Formula  Symmetry  Case  Theory  Remark  Result  experimental value
Co59Fe28Y13 glass (at.%)  -  -  r²SCAN  a learned potential made the glass  density 7.540 g/cm³; formation energy 0.020 eV/atom  -
TmNiSi2 (010) surface  Cmcm  Si termination above Tm  r²SCAN  -  surface energy 2.07 J/m²  -
Sc3Zr4TaN8  R-3m  -  r²SCAN  -  states at the Fermi level 0.28 per eV per atom  -
columbite-type nickel metavanadate  Pbcn  -  r²SCAN+U  -  isochoric specific heat at 298 K 0.630 J/(g K)  -
C3S8  P-1  -  r²SCAN+rVV10  -  distance to the next valence band 0.13 eV  -
Mg2BrCl3  R-3m  magnesium self-interstitial (Mg_i)  r²SCAN+rVV10 with HSE06 band edges  further charges may be stable  transition level above valence band (+2/+1) 5.03 eV; transition level below conduction band (+2/+1) 1.49 eV; transition level above valence band (+1/0) 5.76 eV; transition level below conduction band (+1/0) 0.76 eV  -
beta-titanium tribromide  -  at p = 2 GPa  r²SCAN+D3(BJ)  -  volume 25.4 Å³ per atom  TiBr3 (R-3) at ambient pressure: volume 28.21 Å³/atom (diffraction)
CsTaB2O6  Pmn21  hydrogen interstitial (H_i), at the chemical potential limit most favorable to the defect  r²SCAN with HSE06 band edges  -  formation energy with Fermi level at valence band top (charge +1) -2.53 eV; formation energy with Fermi level at valence band top (charge -1) 5.17 eV  -
Y2CuAu3Ge4  P-4m2  -  r²SCAN  -  interband ε2 (3 eV) 13; interband ε2 (5 eV) 8.0  -
Sc5Ir2Au2  Cmce  -  r²SCAN  -  states at the Fermi level per eV per atom of its element (Sc 3d) 0.79; states at the Fermi level per eV per atom of its element (Ir 5d) 0.20; states at the Fermi level per eV per atom of its element (Au 5d) 0.065  -
MgInBO4  Pnma  -  r²SCAN  -  volume 10.0 Å³ per atom  -
Ca3OTe2  C2/c  -  r²SCAN+rVV10  -  energy above hull 61 meV/atom; cohesive energy 4.73 eV/atom; density 4.03 g/cm³; formation energy with spin-orbit coupling -2.311 eV/atom  -
Zr2NiRuBi2  I-42d  at 600 K  r²SCAN  -  frequency below which heat is carried in 100 nm grains (50%) 62 cm-1; frequency below which heat is carried in 100 nm grains (90%) 148 cm-1  -
Hg6Si2O7  C2/m  -  r²SCAN  without LO-TO splitting  highest zone-center phonon 1120 cm⁻¹  -
AuRhGeS4  Imma  -  HSE06  -  computed band gap 1.40 eV  -
Sc5Pd2Au  I4/mcm  -  HSE12s  -  density of states within about 0.4 eV of the Fermi level 0.752 states/eV per atom  -